DFT results

With r2SCAN, we obtain for V3S4 (space group C2/m) a net magnetization of 0.00 μ_B/atom.
Calculations on U2BC2 (space group Cmcm, no. 63) with r2SCAN yield an E_form of -0.40 eV atom⁻¹.
With r2SCAN+rVV10, we obtain for CaCoN (space group P42/mmc) a ρ of 4.25 g/cm^3 and a cohesion energy of 4.74 eV atom⁻¹.
Calculations on a sheet of BSb (two layers, parallel, Sb over B) with rev-vdW-DF2 (remark: doubtful) yield a bilayer E_bind per unit area of 0.508 J/m2.
Calculations on TiSiSe (space group P4/nmm, no. 129) with PET-OMAD-S (machine-learned potential) yield a bulk modulus of 117 GPa.
With r2SCAN, we obtain for NiS2 (space group P-3m1) a volume per atom of 18.1 Å^3/atom. Measurements on NiS2 (Pa-3) find a volume of 15.32 Å³/atom (295 K, diffraction).
With VASP (PBEsol with hybrid band edges), we obtain for 10^20.5 cm⁻³ Be-doped GaAs from growth at 1000 °C and anion share 0.67 a log10 p (cm^-3) of 20.31, an acceptor depth of 0.0202 eV, a log10 dopant solubility [cm^-3] of 20.71 and a supersaturation in energy terms of -0.0481 eV.
Calculations on TcAgO3 (space group Pm-3m, no. 221) with r2SCAN yield a ρ of 7.36 g/cm^3, a ΔE vs. competing phases of 145 meV/atom, a cohesion energy of 4.62 eV atom⁻¹ and a DOS(E_F) of 0.44 per eV per atom.
With PBE, we obtain for CrHSeS (space group I41md) a ρ of 3.82 g/cm^3, a ΔE vs. competing phases of 32 meV/atom and a cohesion energy of 3.42 eV atom⁻¹.
Calculations on TiMgLa2O6 (space group P21/m, no. 11) with HSE06 yield a theoretical bandgap energy of 4.55 eV.
With LDA, we obtain for Al substituting for Sn (site 2 of 2) in Sn3GeO8 (space group Cmmm) (1 in 6) (remark: doubtful: it includes the strain energy of another functional's geometry) a substitution energy of -1.85 eV.
With PBE, we obtain for Hf5Y2O13 (space group C2, no. 5) a ρ of 8.65 g/cm^3, a ΔE vs. competing phases of 50 meV/atom and a cohesion energy of 7.51 eV atom⁻¹.
Calculations on EuB2O3F2 (space group P31m, no. 157) with HSE06+D3 yield a theoretical direct gap E_g^dir of 4.93 eV and a ρ of 5.51 g/cm^3.
Calculations on half-Heusler AlLiGe with vdW-DF-cx yield a volume per atom of 18.3 Å^3/atom. Measurements on it find a volume of 17.81 Å³/atom (293 K, diffraction).
With r2SCAN+rVV10, we obtain for IrNaS2 (space group R-3m, no. 166) a net magnetization of 0.00 μ_B/atom.
Calculations on Ar2LaMoF6 (space group Fm-3m, no. 225) with r2SCAN+U yield a theoretical direct gap E_g^dir of 4.29 eV.
With r2SCAN, we obtain for CdMgSr2 (space group Fm-3m, no. 225) a ρ of 3.72 g/cm^3, a cohesion energy of 1.77 eV atom⁻¹ and a DOS(E_F) of 0.79 per eV per atom.
Calculations on Mg2LaTaN4 (space group I-4m2) with r2SCAN yield a theoretical bandgap energy of 0.71 eV.
With r2SCAN, we obtain for K2NaCl3 (space group I4/mmm) (-1% biaxial strain in the (001) plane) a hole conductivity effective mass (directional harmonic mean) of 1.944 m_0.
Calculations on CdBrF (space group Imma) with HSE06 yield a theoretical bandgap energy of 3.45 eV.
Calculations on LiSrGa (space group P-6m2) with PBE yield a net magnetization of 0.00 μ_B/atom.
With PBE, we obtain for BeBaAs2 (space group P21/m, no. 11) a volume per atom of 23.3 Å^3/atom.
With r2SCAN+rVV10, we obtain for BeZnBr4 (space group I222, no. 23) a m_e* of 0.45 m_0.
With r2SCAN, we obtain for rhombohedral ScCuO2 a ρ of 4.59 g/cm^3, a ΔE vs. competing phases of 10 meV/atom and a cohesion energy of 5.99 eV atom⁻¹.
Calculations on Hg2TeO3 (space group Pma2, no. 28) with DD-r2SCANH with spin-orbit coupling yield an E_g^dir − E_g (DD-r2SCANH) of 0.18 eV.
Calculations on Hf4CNCl4 (space group P2/m, no. 10) with r2SCAN+rVV10 yield a net magnetization of 0.00 μ_B/atom.
With r2SCAN+U+rVV10, we obtain for VRaHO2 (space group C2/m, no. 12) a maximum local magnetic moment of 1.32 μB, a magnetic polarization J of 0.00 T and an energetic preference for ferromagnetism over the lowest-lying alternative ordering of -94 meV per magnetic atom.
Calculations on Al2Pt2Y (space group I4/mmm, no. 139) (wavelength: 633, thickness: 10) with PBE yield a C* value in CIELAB colour space of 21, a solar absorptance of a flat surface of 32 %, a daylight transmittance at a film thickness of 10 nm of 42 %, a bandwidth of hyperbolic dispersion of 0.00 eV and a difference in reflectivity between polarization directions at a wavelength of 633 nm of 2 points.
Calculations on KOCN (space group R-3m, no. 166) (gap: HSE06, wavelength: 532, thickness: 500) with an independent-particle absorption spectrum (r2SCAN, shifted to HSE06's gap) yield a theoretical offset of the absorption edge above E_g of 0.93 eV, a refractive index at 532 nm of 1.50 and a birefringence at 532 nm of 0.346.
Calculations on HfCu2Tl2Te4 (space group C222, no. 21) with HSE06 yield a theoretical direct gap E_g^dir of 1.67 eV.
Calculations on a two-dimensional structure of PbGeO2 (space group Pc, no. 7) (layer number N = 1) with LDA yield a cleavage energy E_cl of 0.35 J/m2.
With r2SCAN, we obtain for MgHfFe4 (space group F-43m) a ρ of 8.29 g/cm^3, a ΔE vs. competing phases of 96 meV/atom, a cohesion energy of 4.49 eV atom⁻¹ and a DOS(E_F) of 1.23 per eV per atom.